First-principles data

Li2AuSb [F-43m]; r2SCAN+rVV10; bulk modulus B0 64 GPa
Al2MgSi10O24 [P1, #1]; r2SCAN; bulk modulus B0 18 GPa
SrAuSi3 [I4mm]; r2SCAN; bulk modulus B0 90 GPa
CuMn2Zr3 [P4/mmm, #123]; r2SCAN; bulk modulus B0 92 GPa
Sc2MgSe4 [R3m]; SevenNet-l3i5 (machine-learned potential); bulk modulus B0 51 GPa
CrRb3F7 [P4/mbm, #127]; r2SCAN+U; bulk modulus B0 30 GPa
AuBi3S5 [C2/m, #12]; r2SCAN+rVV10; bulk modulus B0 48 GPa
Mg3Hg5S6Se2 [P3m1]; PET-OMat-S (machine-learned potential); bulk modulus B0 48 GPa
CdSmCsSe3 [Cmcm, #63]; r2SCAN+rVV10; bulk modulus B0 26 GPa
Ti2MnAg [P4/mmm]; r2SCAN; bulk modulus B0 140 GPa
MoSrF6 [I4/m, #87]; MACE-MPA-0 (machine-learned potential) (remark: doubtful); bulk modulus B0 49 GPa
Mn9ZrHf2 [R-3m, #166]; r2SCAN; bulk modulus B0 80 GPa
GaH2(BH4) (gallaborane) [C2/c, #15]; r2SCAN+rVV10; bulk modulus B0 10 GPa
Tl5P3S3 [Pmm2]; PET-OMat-S (machine-learned potential); bulk modulus B0 26 GPa
Y4As3S [Cmmm, #65]; PET-OMAD-S (machine-learned potential); bulk modulus B0 81 GPa
alpha-SnSe [Pnma]; r2SCAN+rVV10; bulk modulus B0 31 GPa [measured: bulk modulus 31.1 GPa (alpha-SnSe, GeS type, orthorhombic Pnma, synchrotron powder XRD in DAC)]